At the DFT (LDA) level, PdSe2 (No. 205) shows an average DOS within approximately ±0.4 eV of the Fermi level of 0.555 states/eV per atom.
At the DFT-r2SCAN level, CsZnF3 (Pm-3m) shows a static ε_r of 9.6.
At the r2SCAN with spin-orbit coupling level, Pb2MgTeO6 (Fm-3m) shows a r²SCAN spin-splitting energy ΔE at the VBM of 0.000 meV, a r2SCAN Rashba coefficient α_R at the valence band maximum of 0.00 eV Å, a r2SCAN spin splitting at the conduction band minimum of 0.000 meV, a CBM Rashba splitting parameter calculated with r²SCAN of 0.00 eV Å and a valley splitting at the valence band maximum (r2SCAN) of 0.000 meV.
At the DFT-r2SCAN level, ZnYAsO (No. 129) shows a density of 5.91 g/cm³, an energy relative to competing phases of -27 meV/atom and an atomisation energy per atom of 4.86 eV per atom.
At the the RPA on formation and cohesion (on PBEsol's orbitals) level, h-Al2Ti (remark: from hcp Ti) shows an energy of formation from the elements within the RPA of -0.43 eV per atom.
At the DFT-HSE06 level, AlGaCu2Se4 (No. 112) shows a theoretical band gap of 1.64 eV. When CuAl0.5Ga0.5Se2 (alloy) is measured, the band gap is 2.21 eV (single crystal, 10 K, from A exciton series, wavelength-modulated reflectivity).
At the DFT-PBEsol level, zinc-blende GaAs (sheared by +0.75% between the [110] and [001] axes) shows an effective mass of electrons of 0.02 m0. As measured, unstrained GaAs (F-43m) has an electron mass of 0.067 m_e (bulk).
According to DFT-PBEsol, Al2YScN4 (No. 99) has a heat of formation of -1.49 eV per atom.
According to PET-MAD-S 1.6 (machine-learned potential), GaBP2 (P3m1) (at 3 GPa) has a volume of 15.3 Å^3/atom.
According to DFT-r2SCAN, SnZn4KAs2 (No. 187) has a density of 5.18 g/cm³, an atomisation energy per atom of 2.24 eV per atom and a DOS at E_F of 0.18 per eV per atom.
At the PET-OMAD-S (machine-learned potential) level, Al (Fm-3m) (at 12 GPa) shows a volume of 14.4 Å^3/atom. In the lab, Al (Fm-3m) at ambient pressure shows a volume of 16.60 Å³/atom (diffraction).
According to DFT-r2SCAN, Au5LiO8 (No. 115) has a density of 10.20 g/cm³, an energy relative to competing phases of 69 meV/atom and an atomisation energy per atom of 3.28 eV per atom.
At the optB88-vdW level, IrTeI (No. 11) shows a density of 8.70 g/cm³.
According to DFT-r2SCAN, Fe2WTiB2 (No. 189) (spin-paired calculation) has an elastic shear modulus of 172 GPa and a Young's modulus (Y) of 428 GPa.
According to PET-MAD-S 1.6+D3(BJ) (machine-learned potential), a sheet of Sn2S3Se (C2/m) (2 layers) has a cleaving energy of 0.33 J/m2.
According to r2SCAN+rVV10, Lu2SnTe4 (C2/m) has a density of 6.89 g/cm³, an energy relative to competing phases of 50 meV/atom and an atomisation energy per atom of 4.38 eV per atom.
According to r2SCAN with spin-orbit coupling, Ba2RuH6 (Fm-3m) has a valley splitting at the valence band maximum (r2SCAN) of 0.000 meV.
At the DFT-PBEsol level, CdSnAsP (Cc) shows a θ_D from elastic constants of 250.1 K.
At the VASP (PBEsol) level, GaSb, doped with 10^19.35 cm⁻³ Zn, grown at 625 °C with anion share 1 and 10^−2 bar of hydrogen, annealed at 450 °C (remark: in holes, at the solubility limit) shows a base-10 logarithm of the doping limit per cm³ of 20.77.
According to DFT-r2SCAN, Sr2CN2Cl2 (No. 12) has a density of 3.20 g/cm³, an energy relative to competing phases of -38 meV/atom and an atomisation energy per atom of 5.16 eV per atom.
According to DFT-r2SCAN, IrLa2LiO6 (No. 14) has a volume of 12.3 Å^3/atom. When it is measured, the volume is 12.29 Å³/atom (diffraction).
According to DFT-r2SCAN, AlNiSc3Si4 (No. 65) has a magnetic moment of 0.00 μB per atom.
According to a learned potential, quasi-harmonic to first order, on a structure that the potential relaxed and DFT didn't, MgEu3Si2O8 (No. 15) has an α_L (directional avg., 300 K, ML potential) of 11.4 ppm/K, a mean α_L (ML potential, 300–1000 K) of 12.7 ppm/K, a MLIP-predicted mode-averaged Gruneisen parameter at T = 300 K of 1.59 and a MLIP-predicted isochoric thermal pressure coefficient at 300 K of 3.81 MPa/K.
According to DFT-r2SCAN, Ir3Co2Th (No. 191) has a heat of formation of -0.40 eV per atom.
According to r2SCAN+U, MnPdF4 (Cmmm) has an energy advantage of parallel spin alignment over the best alternative arrangement of 34 meV per magnetic atom.
At the DFT-r2SCAN level, Os3RuTi2Ge2 (No. 129) shows an elastic shear modulus of 133.2 GPa and a Young's modulus (Y) of 343 GPa.
At the r2SCAN+U level, Fe2CuNa3O6 (No. 12) shows a theoretical band gap of 0.93 eV.
At the DFT-PBEsol level, wurtzite ZnSe (P63mc) shows a θ_D from elastic constants of 269.9 K. In the lab, ZnSe (F-43m) shows a Debye temperature of 273 K (from elastic constants, from measured elastic constants).
At the DFT-r2SCAN level, Ti4Pd3CaO12 (No. 204) shows a theoretical band gap of 0.78 eV.
At the DFT-r2SCAN level, Pb2BaIF5 (No. 129) shows a heat of formation of -2.84 eV per atom.
At the DFT-HSE06 level, Mn4Rb8F19 (No. 221) shows a magnetic moment of 0.23 μB per atom.
At the DFT-PBEsol level, BeMoO4 (I-4) shows a density of 2.373 g/cm³, a mean NN distance of 1.639 Å, an a-axis lattice constant of 5.509 Å, a lattice constant c of 7.791 Å and a mean distance d_avg of the 4 nearest atoms from the Mo site of 1.758 Å.